crystal, space group, system, theory, remark, result, lab value
tetragonal Co₃Ca₂As₄, P4̄m2, -, r²SCAN, -, states at the Fermi level per eV per atom of its element (Ca 3d) 0.24; states at the Fermi level per eV per atom of its element (Co 3d) 0.80; states at the Fermi level per eV per atom of its element (As 4s) 0.033; states at the Fermi level per eV per atom of its element (As 4p) 0.28, -
P63/mmc Ta2GaC(0001) on P6/mmm Li3N(10-10), -, -, r²SCAN+rVV10, this method failed a lab check: work of separation, work of separation 2.09 J/m², -
monoclinic In₂Ba₃P₄, C2/c, "barium–indium anti-site defect pair, charge: 0", r²SCAN+rVV10, -, energy to exchange two nearby atoms 3.03 eV, -
tetragonal In₂Pd₉Sc, P4/mmm, -, r²SCAN, -, bulk modulus 160 GPa, -
Fm-3m ZrO2(111) on F-43m InSb(111)A, -, -, r²SCAN+rVV10, -, work of separation 0.36 J/m²; shortest distance across 2.69 Å, -
tetragonal Sc₂La₂CSb₂, I4/mmm, -, r²SCAN, -, plasma frequency 2.56 eV; rms Fermi velocity 3.12 ×10⁵ m/s; resistivity times mean free path 26.6 ×10⁻¹⁶ Ω m²; lowest plasma frequency 2.22 eV; highest plasma frequency 2.71 eV; resistivity times mean free path along best axis 25.2 ×10⁻¹⁶ Ω m², -
orthorhombic TaTi₃N₂, Cmcm, -, r²SCAN, -, absorption of a small sphere in water (400 to 700 nm) 15 μm²/μm³; absorption of a small sphere in water (700 to 1350 nm) 6.1 μm²/μm³, -
triclinic C₆H₁₄Cl₃N₂NaO₈, P1̄, -, r²SCAN+rVV10, -, bulk over shear modulus 3.05; longitudinal sound speed 4.09 km/s; transverse sound speed 1.96 km/s; mean sound speed 2.20 km/s; Debye temperature 300 K; minimum lattice thermal conductivity 0.93 W/(m K), -
NiAs-type zirconium monotelluride, -, -, GGA-PBEsol, -, volume 23.2 Å³/atom, volume = 22.49 Å³/atom (diffraction)
monoclinic Sc₄AsTeSe₂, P2/m, -, r²SCAN, -, resistivity times mean free path along worst axis 29.9 ×10⁻¹⁶ Ω m², -
α-LiSiON, -, -, r²SCAN, -, hole mass (along c) 1.9 m_e; hole mass (along b) 3.1 m_e; hole mass (along a) 4.8 m_e, -
SrLa2Ge2Si, Cmcm, -, r²SCAN, -, density 5.50 g/cm³; energy above competing phases 54 meV/atom; cohesive energy 4.48 eV/atom; states at Fermi level 0.52 per eV per atom, -
Fm3̄m Ni(100)/I4̄2d MgGeP₂(001), -, -, r²SCAN+rVV10, -, shortest distance across 2.13 Å, -
MnNbTe2, Cmce, -, HSE, -, computed band gap 0.00 eV, -
AgCoF4, P-1, -, r²SCAN+U, -, nearest neighbours (Co–F) 1.80 Å; nearest neighbours (Ag–F) 2.27 Å, -
monoclinic In₅Fe₂Zr₄, P2/m, -, r²SCAN, -, mean Bader basin volume (Zr) 16.1 Å³; mean Bader basin volume (Fe) 17.2 Å³; mean Bader basin volume (In) 25.5 Å³, -